{"formula": "monoclinic Sr3AgSn3", "sg": "C2/m", "xc": "DFT (r2SCAN)", "calculated band gap with spin-orbit coupling [eV]": 0.00}
{"formula": "Y1.5In0.5O3", "sg": "Ia-3", "case": "random alloy", "experimental value": "Y1.5In0.5O3 (alloy, Ia-3): band gap = 4.7 eV (film, UV-vis transmission)", "xc": "hybrid DFT (HSE06)", "calculated band gap with spin-orbit coupling [eV]": 4.49, "calculated least direct gap [eV]": 4.63, "calculated gap bowing [eV]": 2.40}
{"formula": "rhombohedral ordered GeTe0.875Se0.125", "sg": "R3m", "xc": "hybrid DFT (HSE06)", "calculated band gap with spin-orbit coupling [eV]": 0.53}
{"formula": "rhombohedral BaCaIrGa", "sg": "R3m", "xc": "r2SCAN+rVV10", "calculated band gap with spin-orbit coupling [eV]": 0.00}
{"formula": "Ta2PdPt6", "sg": "C2/m", "xc": "DFT (r2SCAN)", "calculated band gap with spin-orbit coupling [eV]": 0.00}
{"formula": "monoclinic Sb2Se", "sg": "C2/m", "xc": "hybrid DFT (HSE06)", "calculated band gap with spin-orbit coupling [eV]": 0.00}
{"formula": "rhombohedral Na4U3RuN8", "sg": "R-3m", "xc": "hybrid DFT (HSE06)", "calculated band gap with spin-orbit coupling [eV]": 1.15}
{"formula": "monoclinic Ta2Mn4Al3C3", "sg": "C2/c", "xc": "DFT (r2SCAN)", "calculated band gap with spin-orbit coupling [eV]": 0.00}